- AgPdRhO4 in Imma: r²SCAN shifted to the HSE06 gap a-axis refractive index at 589 nm 3.68, refractive index along the b axis at 589 nm 3.80, refractive index along the c axis at 589 nm 4.85
- InAuSn in F-43m, on the lattice of InNiSn: HSEsol average DOS within approximately ±0.2 eV of the Fermi level 0.196 states/eV per atom, average electron speed at the Fermi level 12.90 10⁵ m/s
- ordered Sr0.5Ca0.5TiO3 in Pmc2_1, hole carriers: r²SCAN+SOC S (600 K, doping 1e+18 cm⁻³) 839 μV/K, S (600 K, doping 1e+19 cm⁻³) 640 μV/K, S (600 K, doping 1e+20 cm⁻³) 442 μV/K, S (600 K, doping 1e+21 cm⁻³) 247 μV/K
- CaFeMnGe2 in I-4m2: GGA-PBEsol (remark: without LO-TO splitting) top zone-centre optical mode 292 cm-1
- TiIr2O7 in P2_1/c: r²SCAN+rVV10 density 8.31 g/cm³, energy relative to competing phases 76 meV atom⁻¹, E_coh per atom 5.54 eV per atom, D(EF) 0.24 per eV per atom
- Sc2BiS in R-3m, Cl substituting for S, 1 in 7: PET-MAD-S 1.6 (machine-learned potential) energy of substitution 1.3 eV
- BaIn2 in Imma: r²SCAN percent expansion of the a axis for 1% volume expansion 0.33, percentage b-axis strain at 1% volumetric strain 0.31, percent c-axis strain at 1% volumetric strain 0.37
- ZnCo2S4 in Fd-3m, at 300 K: r²SCAN phonon frequency at which cumulative κ_lat reaches 50% of the total 70 cm-1, phonon frequency at which cumulative κ_lat reaches 90% of the total 179 cm-1
- Sc2RuZn2 in I4/mmm: r²SCAN L* (CIELAB colour) 82, CIELAB a* -2, CIELAB yellow-blue coordinate b* 6, C* value in CIELAB color space 7
- Ta5W2 in R-3m: r²SCAN volume 17 A^3/atom
- Ca3Ac2Sb3O14 in C2/m, 121Sb Mössbauer spectrum: r²SCAN mean isomer shift δ with respect to InSb 7.98 mm/s
- TaS2(0001) (P6_3/mmc)/TiAlN2(001) (P4/mmm) [rock salt (100)]: r²SCAN+rVV10 interfacial work of separation 2.33 J m-2, minimum interfacial distance 2.47 Å, V_CPD 4.50 eV
- CoSn(0001) (P6/mmm) on top of HgCdTe2(100) (P-4m2) [zincblende (110)]: r²SCAN+rVV10 with HSE06 band edges (remark: this method failed a lab check: a barrier's change between two metals on one substrate) Schottky barrier height for electrons -0.42 eV, Schottky barrier height for holes 0.86 eV
- Cs2TcBr6 in Fm-3m: r²SCAN+rVV10 shifted to the HSE06 gap n(0) 2.04, high-frequency dielectric constant ε∞ 4.15, RI at 589 nm 2.17, direct absorption onset at α = 1 μm⁻¹ 2.99 eV, computed absorption threshold measured from the band-gap energy 0.26 eV, direct absorption onset at α = 10 μm⁻¹ 3.04 eV
- SiSe2 in Ibam, pressure: 2 GPa: DFT-LDA (remark: doubtful: it relaxed to a cell whose proportions differ from the given one's by over 8%; without LO-TO splitting) top zone-centre optical mode 505 cm-1 [observed: SiSe2 (bulk chain structure of edge-sharing tetrahedra, Ibam) at ambient pressure: highest zone-centre phonon = 515 cm⁻¹ (Raman)]
- PbMgO2 in Pnma, at 8 GPa: PET-OMat-S+D3(BJ) (machine-learned potential) (remark: doubtful: it relaxed to a cell whose proportions differ from the given one's by over 8%) volume 13 A^3/atom
- Mg2ZrGeO6 in R3: TPSS formation energy -2.7 eV per atom
- ordered PbBr1.5Cl0.5 in C2/m: r²SCAN+rVV10 E_above_hull 38 meV atom⁻¹, E_coh per atom 3.12 eV per atom, density 5.72 g/cm³, heat of formation with spin-orbit effects included -1.029 eV per atom
- VMo5Al2 in P-4m2: r²SCAN mean Bader atomic volume of vanadium 11.2 Å³, mean Bader atomic volume of molybdenum 17.9 Å³, mean Bader atomic volume of aluminum 9.2 Å³
- Na2BiCrF8 in Cmmm: r²SCAN+U computed minimum direct energy gap 3.10 eV, computed band gap with SOC 2.75 eV
- Sr2FeAs2O6 in C2/m, neutral O interstitial, cell size N_atoms = 33: HISS (remark: doubtful) computed largest gap near EF 4.079 eV
- YRhPO in P4/nmm, (100) surface, 3.9 Å film: DFT-LDA (remark: doubtful) average DOS within approximately ±0.2 eV of the Fermi level 0.872 states/eV per atom
- PbCd2Te3 in Imm2: MACE-MPA-0 (machine-learned potential) formation energy -0.4 eV per atom
- TiWCo8Al2 in P3m1, neutral Al vacancy (next to 3 Al, 12 Co and 1 Ti), 36-site supercell, all Δμ = 0 relative to the elemental phases: SevenNet-l3i5 (machine-learned potential) formation energy E_f 2.1 eV